ScHfRu in Amm2 by DFT-r2SCAN => hull distance 87 meV/atom, atomisation energy per atom 6.05 eV per atom, N(E_F) 0.61 per eV per atom, band-structure Sommerfeld coefficient γ_band 4.35 mJ/(mol K²), mass density 9.57 g/cm^3, formation energy with SOC -0.494 eV per atom
Hf3Nb3CoSb2 in P-62m by PBEsol+DMFT => Sommerfeld coefficient 10.809 mJ/(mol K²)
Sc3Au4Sn4 in Immm by DFT-r2SCAN => hull distance 234 meV/atom, atomisation energy per atom 4.02 eV per atom, N(E_F) 0.29 per eV per atom, band-structure Sommerfeld coefficient γ_band 7.6 mJ/(mol K²), mass density 9.72 g/cm^3, formation energy with SOC -0.497 eV per atom
LaAu2Bi in P63/mmc by r2SCAN+rVV10 => hull distance 13 meV/atom, atomisation energy per atom 4.38 eV per atom, N(E_F) 0.24 per eV per atom, band-structure Sommerfeld coefficient γ_band 2.28 mJ/(mol K²), mass density 12.37 g/cm^3, formation energy with SOC -0.764 eV per atom
Zr2VAg in P4/mmm by DFT-r2SCAN => hull distance 51 meV/atom, atomisation energy per atom 4.75 eV per atom, N(E_F) 0.78 per eV per atom, band-structure Sommerfeld coefficient γ_band 7.40 mJ/(mol K²), mass density 7.23 g/cm^3
NbMoAl6 in P4/mmm by DFT-r2SCAN => hull distance 20 meV/atom, atomisation energy per atom 4.60 eV per atom, N(E_F) 0.11 per eV per atom, band-structure Sommerfeld coefficient γ_band 2.16 mJ/(mol K²), mass density 4.74 g/cm^3
amorphous Al67Ba33 oxide by r2SCAN+rVV10 (remark: a learned potential made the glass) => phonon contribution to the entropy at 300 K 2.36 k_B per atom, ZPVE 76.5 meV/atom
Ti3MoGa2 in Cmmm by r2SCAN, harmonic => phonon entropy at 298 K calculated with r2SCAN 167.4 J/(mol K), highest optical phonon frequency at the Gamma point calculated with r2SCAN without LO/TO splitting 318 1/cm, most negative vibrational frequency with the r2SCAN meta-GGA (0 if all frequencies are real) 0 1/cm, lowest optical phonon frequency ω_opt(Γ) in r2SCAN (< 0 if imaginary) 104 1/cm, average phonon frequency (r2SCAN) 205 1/cm, r2SCAN-calculated energy of zero-point motion 38.2 meV/atom
Nb2RhSi2 in C2/m by DFT-r2SCAN => hull distance 57 meV/atom, atomisation energy per atom 6.29 eV per atom, N(E_F) 0.36 per eV per atom, band-structure Sommerfeld coefficient γ_band 4.20 mJ/(mol K²), mass density 7.58 g/cm^3
Y4Mg7Si6 in C2/m by DFT-r2SCAN => hull distance 52 meV/atom, atomisation energy per atom 3.80 eV per atom, N(E_F) 0.39 per eV per atom, band-structure Sommerfeld coefficient γ_band 15.5 mJ/(mol K²), mass density 3.18 g/cm^3
YNiIn2 in Cmcm by DFT-r2SCAN => hull distance 0.0 meV/atom, atomisation energy per atom 3.93 eV per atom, N(E_F) 0.41 per eV per atom, band-structure Sommerfeld coefficient γ_band 3.88 mJ/(mol K²), mass density 7.61 g/cm^3
Sc2SiS in Cmcm by DFT-r2SCAN => hull distance 0.0 meV/atom, atomisation energy per atom 5.42 eV per atom, N(E_F) 0.44 per eV per atom, band-structure Sommerfeld coefficient γ_band 4.16 mJ/(mol K²), mass density 3.48 g/cm^3
C10H10MnN8O6 in P-1 by r2SCAN+rVV10 => C_v(50 K) 70 J/(mol K), C_v(100 K) 150 J/(mol K), C_v(200 K) 262 J/(mol K), C_v(298 K) 364 J/(mol K), C_v(600 K) 581 J/(mol K), C_v(1000 K) 710 J/(mol K)
CrCoNi3 in P21/m by DFT-r2SCAN => hull distance 86 meV/atom, atomisation energy per atom 4.36 eV per atom, N(E_F) 0.95 per eV per atom, band-structure Sommerfeld coefficient γ_band 11.20 mJ/(mol K²), mass density 8.66 g/cm^3
L10 CoNi by DFT-r2SCAN => phonon contribution to the entropy (T = 50 K) 2.2 J/(mol K), phonon contribution to the entropy (T = 100 K) 12.4 J/(mol K), phonon contribution to the entropy (T = 200 K) 36.0 J/(mol K), phonon contribution to the entropy (T = 298 K) 53.4 J/(mol K), phonon contribution to the entropy (T = 600 K) 86.6 J/(mol K), phonon contribution to the entropy (T = 1000 K) 111.8 J/(mol K)
La3CoGa3Sn2 in P-62m by DFT-r2SCAN => hull distance 136 meV/atom, atomisation energy per atom 4.12 eV per atom, N(E_F) 0.40 per eV per atom, band-structure Sommerfeld coefficient γ_band 8.46 mJ/(mol K²), mass density 6.94 g/cm^3, formation energy with SOC -0.615 eV per atom
TiWMn2 in P4/mmm by DFT-r2SCAN => atomisation energy per atom 4.84 eV per atom, N(E_F) 0.23 per eV per atom, band-structure Sommerfeld coefficient γ_band 2.20 mJ/(mol K²), mass density 10.88 g/cm^3, formation energy with SOC -0.059 eV per atom
Ti3Co2Ga3 in P-62m by PBEsol+DMFT => Sommerfeld coefficient 11.336 mJ/(mol K²)
non-crystalline GeTeSe (atomic ratio Ge:Te:Se = 5:88:7) by r2SCAN+rVV10 (remark: a learned potential made the glass) => phonon contribution to the entropy at 300 K 6.11 k_B per atom, ZPVE 17.1 meV/atom
InAl2PAs2 in P3m1 by DFT-r2SCAN => minimum optical phonon frequency ω_min at the Γ point (imaginary modes negative) 53.23 1/cm, coefficient of linear expansion at 300 K averaged over the three principal axes 4.205 ppm/°C, linear thermal expansion coefficient perpendicular to the c axis at 300 K 4.176 ppm/°C, linear thermal expansion coefficient parallel to the c axis at 300 K 4.263 ppm/°C, Grüneisen parameter at 300 K 0.595, C_P(T = 300 K) 133.56 J/(mol K)
YRu2GeP in I4mm by PBEsol+DMFT => Sommerfeld coefficient 4.055 mJ/(mol K²)
Zr6AgZn5 in Immm by DFT-r2SCAN => hull distance 40 meV/atom, atomisation energy per atom 3.95 eV per atom, N(E_F) 0.58 per eV per atom, band-structure Sommerfeld coefficient γ_band 16.3 mJ/(mol K²), mass density 7.27 g/cm^3
K3FeOs2O9 in P-3m1 by r2SCAN+U => hull distance 22 meV/atom, N(E_F) 0.33 per eV per atom, band-structure Sommerfeld coefficient γ_band 11.7 mJ/(mol K²), mass density 6.51 g/cm^3, formation energy with SOC -1.602 eV per atom
Mg2Si in Fm-3m by first-order quasi-harmonic phonons in HSE06 (with r2SCAN's k-mesh correction) => α_L (directional avg., 300 K, HSE06) 13.82 ppm/°C, HSE06 mean CLTE, 300 K to 1000 K 14.9 ppm/°C, mode-averaged Gruneisen parameter ⟨γ⟩ from HSE06 at T = 300 K 1.34, (∂P/∂T)_V at 300 K (HSE06) 2.34 MPa/K, Reuss bulk modulus B_R at 300 K (HSE06) 55.2 GPa, constant-pressure heat capacity C_p at 300 K (HSE06) 68.4 J/(mol K) [experiment: linear thermal expansion coefficient = 14.8 10⁻⁶/K (CaF2 type), Grüneisen parameter = 1.17 (polycrystal, 295 K, macroscopic value from thermal expansion and calorimetry), bulk modulus = 55 GPa, heat capacity = 67.9 J/(mol K) (298 K)]
VFe2Zn in P4/mmm by DFT-r2SCAN => hull distance 121 meV/atom, atomisation energy per atom 3.86 eV per atom, N(E_F) 0.51 per eV per atom, band-structure Sommerfeld coefficient γ_band 4.80 mJ/(mol K²), mass density 7.59 g/cm^3
D1a MoNi4 by DFT-r2SCAN => phonon contribution to the entropy (T = 50 K) 5.5 J/(mol K), phonon contribution to the entropy (T = 100 K) 33.5 J/(mol K), phonon contribution to the entropy (T = 200 K) 94.0 J/(mol K), phonon contribution to the entropy (T = 298 K) 138.0 J/(mol K), phonon contribution to the entropy (T = 600 K) 221.5 J/(mol K), phonon contribution to the entropy (T = 1000 K) 284.5 J/(mol K)
Dy2CdS4 in Fd-3m by r2SCAN+rVV10 => C_v(50 K) 51.1 J/(mol K), C_v(100 K) 103.6 J/(mol K), C_v(200 K) 148.4 J/(mol K), C_v(298 K) 161.7 J/(mol K), C_v(600 K) 171.5 J/(mol K), C_v(1000 K) 173.6 J/(mol K)
CuAg2Ni3O6 in C2/m by PBEsol+DMFT => Sommerfeld coefficient 91.37 mJ/(mol K²)
HfZr2TiN4 in Pmmm by PBEsol+DMFT => Sommerfeld coefficient 7.568 mJ/(mol K²)
Rb2U2VS6 in C2/m by r2SCAN+rVV10 => hull distance 34 meV/atom, atomisation energy per atom 5.02 eV per atom, N(E_F) 0.17 per eV per atom, band-structure Sommerfeld coefficient γ_band 4.5 mJ/(mol K²), mass density 4.86 g/cm^3, formation energy with SOC -1.655 eV per atom
CaSi3 in I4/mmm by DFT-r2SCAN => hull distance 163 meV/atom, atomisation energy per atom 4.18 eV per atom, N(E_F) 0.28 per eV per atom, band-structure Sommerfeld coefficient γ_band 2.64 mJ/(mol K²), mass density 2.78 g/cm^3
NbFeRu2 in P4/mmm by DFT-r2SCAN => hull distance 31 meV/atom, atomisation energy per atom 6.12 eV per atom, N(E_F) 0.37 per eV per atom, band-structure Sommerfeld coefficient γ_band 3.48 mJ/(mol K²), mass density 9.98 g/cm^3